rhombohedral Ca₃SiO₅ in R3m, small hole polaron by r2SCAN (remark: The perfect crystal gains by a distortion that a defect or a carrier set off in another calculation, so it is probably unstable at 0 K, and these numbers are for the undistorted form) → trapping energy E_trap 1.07 eV, height of the level above the top of the valence band 2.32 eV, lattice distortion energy 1.25 eV
cubic Ge(100) covered by B2 VTc(100) by r²SCAN+rVV10 → d_min (film–substrate) 2.54 Å, interface dipole -0.52 eV
C₆H₅I₂N in P2₁2₁2₁, +2% (010) biaxial strain by HSE06+D3(BJ) → calculated Eg 3.8 eV
RbTiIO₆ in P312 by r2SCAN → O-site Vzz 12.6 ×10²¹ V/m², oxygen electric field gradient (EFG) asymmetry parameter 0.10, abs(CQ) for O 7.81 MHz, highest O NQR frequency 2.34 MHz
K2(OH)Cl in P21/m by r2SCAN → NN O–H separation 0.96 Å, NN K–O separation 2.55 Å, NN H–Cl separation 2.91 Å
La2MgFe2 in Cmmm by r2SCAN → 44 component of the elastic stiffness tensor in Voigt notation 24.8 GPa, 55 component of the elastic stiffness tensor in Voigt notation 31.1 GPa, 66 component of the elastic stiffness tensor in Voigt notation 30.3 GPa
InSb-IV in Cmcm by PBEsol → ΔHf 0.0 eV atom⁻¹ [experiment: InSb (F-43m): formation enthalpy -30.5 kJ/mol, or -0.158 eV/atom]
C in Fd3̄m, interstitial nitrogen atom by DD-RSH-CAM → ZPL for capture of a valence-band hole (initial charge state -1) 4.22 eV, Franck-Condon shift dFC for capture of a hole by a center of charge -1 0.07 eV, Eem (radiative h⁺ capture, initial charge -1) 4.15 eV, PL FWHM (300 K, hole capture, initial charge -1) 0.14 eV
Zr₃NiIr₂Ga₂Al in Amm2 by r2SCAN → σ_abs/V for a small spherical nanoparticle in water at λ = 400–700 nm 12 μm²/μm³, σ_abs/V for a small spherical nanoparticle in water at λ = 700–1350 nm 4.2 μm²/μm³
Cu2MoO4 in Fddd, Cu vacancy, in the growth that favours it most by r²SCAN with HSE06 band edges (remark: further charges may be stable) → E_form at the VBM (q = 0) 0.69 eV, E_form at the VBM (q = -1) 1.29 eV
ordered Mg₀.₅Hg₀.₂₅Cd₀.₂₅S in I4̄2m, substitutional nitrogen impurity at the sulfur site by r²SCAN with HSE06 band edges → Ec − ε(2+/1+) 2.15 eV
Pb8Zn(BO3)6 in R-3, at 300 K by r2SCAN → frequency at 50% cumulative lattice thermal conductivity 24 1/cm, frequency at 90% cumulative lattice thermal conductivity 191 1/cm
Sc₄Si₇ in Pmm2 by PBEsol → magnetization M 0.0 μB per atom
Ba₂Cu₃Ge₅ in Ibam by r2SCAN → magnetization M 0.0 μB per atom
SrPtTeO₆ in P312, -4.5% (0001) biaxial strain by r²SCAN+D3(BJ) (remark: without LO-TO splitting) → highest-frequency Γ mode without LO–TO splitting 704 1/cm
Ca₂MnNi₄Ge₃ in P4̄m2 by r2SCAN → largest spin magnetic moment in an atom-centered sphere 3.66 μ_B
Ni₅O₆ in C2/m, (1 0 1̄) face, terminated by Ni₅O₆ over Ni₅O₆, from the bulk band edges by HSE06 → surface EA 4.4 eV
Li₈Ca₅MgSi₄N₁₂ in P2/m by PBEsol ΔSCF, scaled to measurement → estimated lowest 4f→5d absorption energy of Ce³⁺ 1.73 eV
Bi2O2Se in I4/mmm by PET-MAD-S 1.6 (machine-learned potential) → min. optical phonon freq. at Γ (imag. as negative) 40.29 1/cm
tetragonal Pd₄Se(001)/kesterite Cu₂ZnSnS₄(100) Schottky contact by r²SCAN+rVV10 with HSE06 band edges (remark: this method failed a lab check: a barrier's change between two metals on one substrate) → n-type SBH 0.55 eV, p-type SBH 0.78 eV
La3Co2Ga4 in C2/m by r2SCAN → 46 component of the elastic stiffness tensor in Voigt notation 8.8 GPa
Mg₃RhAu in Cmcm by r2SCAN → Rh-site Vzz -2.42 ×10²¹ V/m², rhodium electric field gradient (EFG) asymmetry parameter 0.16
NiIn₃Sn in C2/m by r2SCAN → hyperbolic spectral bandwidth Δ(ħω) 0.00 eV, interband ε2 averaged over 800–2500 nm 62
KSbCl₄ in C2/c by r²SCAN+rVV10 → ΔE_hull 25 meV/atom, cohesive energy per atom 2.99 eV atom⁻¹, volumetric mass density 2.85 g/cm3, E_form (SOC) -1.493 eV atom⁻¹